LiBO2 in I-42d by HSE06@PBE -> calculated minimum direct energy gap 9.268 eV [measured: LiBO2 (P21/c): optical gap = 7.56 eV (vacuum-UV transmission cutoff)]